First-principles data

We ran PET-OMAD, anharmonic (SCPH), at 300 K (on a structure that the potential relaxed and DFT didn't) on In2SeS (R-3m) (temperature: 300) and found that its equilibrium volume at 300 K (SCPH, MLIP) is 23.69 Å³/atom and its SCPH vibrational entropy S_vib at 300 K (MLIP) is 175.6 J/(mol K).
When Na2AuBi (Cmcm) (temperature: 300) is calculated with PET-OMAD, anharmonic (SCPH), at 300 K (on a structure that the potential relaxed and DFT didn't), the equilibrium volume at 300 K (SCPH, MLIP) is 26.77 Å³/atom and the SCPH vibrational entropy S_vib at 300 K (MLIP) is 189.2 J/(mol K).
We ran PET-OMAD, anharmonic (SCPH), at 300 K (on a structure that the potential relaxed and DFT didn't) on LiGe2SbTe4 (Cm) (temperature: 300) and found that its equilibrium volume at 300 K (SCPH, MLIP) is 27.03 Å³/atom and its SCPH vibrational entropy S_vib at 300 K (MLIP) is 356.0 J/(mol K).
When Hf2OsPdSb2 (P-4m2) (temperature: 300) is calculated with PET-OMAD, anharmonic (SCPH), at 300 K, on a structure that the potential relaxed and DFT didn't, the equilibrium volume at 300 K (SCPH, MLIP) is 20.86 Å³/atom and the SCPH vibrational entropy S_vib at 300 K (MLIP) is 222.6 J/(mol K).
When Na2Li2Ag2Se3 (I4mm) (temperature: 300) is calculated with PET-MAD, anharmonic (SCPH), at 300 K, on a structure that the potential relaxed and DFT didn't, the equilibrium volume at 300 K (SCPH, MLIP) is 21.27 Å³/atom and the SCPH vibrational entropy S_vib at 300 K (MLIP) is 342.9 J/(mol K).
We ran PET-OMAD, anharmonic (SCPH), at 300 K (on a structure that the potential relaxed and DFT didn't) on Ba2NF (R-3m) (temperature: 300) and found that its equilibrium volume at 300 K (SCPH, MLIP) is 22.95 Å³/atom and its SCPH vibrational entropy S_vib at 300 K (MLIP) is 154.4 J/(mol K).
When K2BaSnTe4 (I-42m) (temperature: 300) is calculated with PET-OMAD, anharmonic (SCPH), at 300 K (on a structure that the potential relaxed and DFT didn't), the equilibrium volume at 300 K (SCPH, MLIP) is 36.85 Å³/atom and the SCPH vibrational entropy S_vib at 300 K (MLIP) is 398.4 J/(mol K).
We ran PET-MAD, anharmonic (SCPH), at 300 K, on a structure that the potential relaxed and DFT didn't on NaAlSe2 (I4/mcm) (temperature: 300) and found that its equilibrium volume at 300 K (SCPH, MLIP) is 23.77 Å³/atom and its SCPH vibrational entropy S_vib at 300 K (MLIP) is 140.8 J/(mol K). When NaAlSe2 (C2/c) is measured, the volume is 24.88 Å³/atom (diffraction).
We ran PET-OMAD, anharmonic (SCPH), at 300 K (on a structure that the potential relaxed and DFT didn't) on NaZnSb (P63mc) (temperature: 300) and found that its equilibrium volume at 300 K (SCPH, MLIP) is 22.66 Å³/atom and its SCPH vibrational entropy S_vib at 300 K (MLIP) is 117.6 J/(mol K). In the lab, NaZnSb (P4/nmm) shows a volume of 24.61 Å³/atom (diffraction).